Formula & Symmetry & System & Theory & Remark & Result & experimental value \\
\hline
InMgO4V & C2/m & - & HSE06 hybrid DFT & - & calculated smallest direct gap 3.03 eV & - \\
Ac2F2STe & P-3m1 & - & r2SCAN meta-GGA & - & calculated smallest direct gap 1.98 eV; calculated energy gap including spin-orbit interaction 1.70 eV & - \\
Ba3CaSn2 & Ibam & - & HSE06 hybrid DFT & - & calculated smallest direct gap 0.45 eV; calculated energy gap including spin-orbit interaction 0.38 eV; calculated smallest direct gap including spin–orbit coupling (SOC) 0.38 eV & - \\
CeI6Mg & P-31m & - & HSE06 hybrid DFT & - & calculated smallest direct gap 1.60 eV; calculated energy gap including spin-orbit interaction 1.41 eV; calculated smallest direct gap including spin–orbit coupling (SOC) 1.41 eV & - \\
MgNiO9P2Sn & Pnma & - & r2SCAN+U & - & calculated smallest direct gap 3.55 eV; calculated energy gap including spin-orbit interaction 3.55 eV & - \\
AgBiP2S6 & P-1 & on the r2SCAN+rVV10 structure & HSE06 with spin-orbit coupling & - & calculated smallest direct gap 1.78 eV & band gap = 1.7 eV (powder, 295 K, diffuse reflectance) \\
Nd3Ga5O12 & Ia-3d & - & HSE06 hybrid DFT & 4f levels left out & calculated smallest direct gap 4.97 eV & - \\
β-sodium disulfide & P63/mmc & - & HSE06 hybrid DFT & - & calculated smallest direct gap 2.35 eV & - \\
BiSbTe3 & R3m & - & HSE06 hybrid DFT & - & calculated smallest direct gap 0.69 eV; calculated energy gap including spin-orbit interaction 0.05 eV & - \\
CdK2Pb & Cmcm & - & HSE06 hybrid DFT & - & calculated smallest direct gap 0.43 eV; calculated energy gap including spin-orbit interaction 0.36 eV; calculated smallest direct gap including spin–orbit coupling (SOC) 0.59 eV & - \\
Pb12Bi2Se15 & Cmcm & - & HSE06 hybrid DFT & - & calculated smallest direct gap 0.62 eV & - \\
CdK2O6Os & Fm-3m & - & HSE06 hybrid DFT & - & calculated smallest direct gap 2.42 eV & - \\
C16H13IN2S & P-1 & - & HSE06 hybrid DFT & - & calculated smallest direct gap 3.51 eV; calculated energy gap including spin-orbit interaction 3.21 eV; calculated smallest direct gap including spin–orbit coupling (SOC) 3.27 eV & - \\
BBi3O9Te & P63 & - & HSE06 hybrid DFT & - & calculated smallest direct gap 4.24 eV; mass density 7.59 g/cm3; energy above the lowest-energy combination of other phases -45 meV atom⁻¹ & - \\
BrGeI2Tl & I4cm & - & r2SCAN+rVV10 & - & calculated smallest direct gap 0.98 eV; calculated energy gap including spin-orbit interaction 0.84 eV & - \\
IrNa2O4Rb2 & P21/c & - & HSE06 hybrid DFT & - & calculated smallest direct gap 2.53 eV & - \\
Mo2SSe3 & P-6m2 & - & HSE06 hybrid DFT & - & calculated smallest direct gap 0.91 eV; calculated energy gap including spin-orbit interaction 0.72 eV & - \\
chalcopyrite CaGeN2 & - & - & HSE06 hybrid DFT & - & calculated smallest direct gap 4.03 eV & - \\
AlLiS3Zn & P21 & - & HSE06 hybrid DFT & - & calculated smallest direct gap 4.44 eV & - \\
HfS8Tl3Y3 & R-3m & - & HSE06 hybrid DFT & - & calculated smallest direct gap 1.80 eV; calculated energy gap including spin-orbit interaction 1.75 eV; calculated smallest direct gap including spin–orbit coupling (SOC) 1.75 eV & - \\
AlMoO6Sb & P-31c & - & r2SCAN meta-GGA & - & calculated smallest direct gap 0.59 eV; calculated energy gap including spin-orbit interaction 0.55 eV & - \\
Mg3BiSb & P21/m & - & HSE06 hybrid DFT & - & calculated smallest direct gap 0.83 eV; calculated energy gap including spin-orbit interaction 0.49 eV; calculated smallest direct gap including spin–orbit coupling (SOC) 0.49 eV & - \\
H2HfS & R3m & - & HSE06 hybrid DFT & - & calculated smallest direct gap 1.15 eV & - \\
RbK2CrO4 & Fmm2 & - & HSE06 hybrid DFT & - & calculated smallest direct gap 2.63 eV & - \\
MgGa2Se2Br2 & R-3m & - & HSE06 hybrid DFT & - & calculated smallest direct gap 2.47 eV & - \\
Ag3Cl7Ru & Cm & - & HSE06 hybrid DFT & - & calculated smallest direct gap 1.09 eV & - \\
Am2KNbO6 & C2/m & - & r2SCAN meta-GGA & - & calculated smallest direct gap 0.56 eV; calculated energy gap including spin-orbit interaction 0.25 eV & - \\
iron aluminate & I41/amd & - & r2SCAN+U & - & calculated smallest direct gap 2.97 eV & - \\
Cr3Lu2O12 & Pbcn & - & HSE06 hybrid DFT & - & calculated smallest direct gap 4.00 eV & - \\
6H-B phase of Ba3NiO9Sb2 & - & - & r2SCAN+U & - & calculated smallest direct gap 1.53 eV & - \\
Ag2CdS4Si & Pc & - & HSE06 hybrid DFT & - & calculated smallest direct gap 2.64 eV & Ag2CdS4Si (Pmn21): band gap = 2.56 eV (powder, diffuse reflectance) \\
MgAl2S4 & Pnma & - & HSE06 hybrid DFT & - & calculated smallest direct gap 4.06 eV & band gap = 4.14 eV (single crystal, 300 K, optical energy gap) \\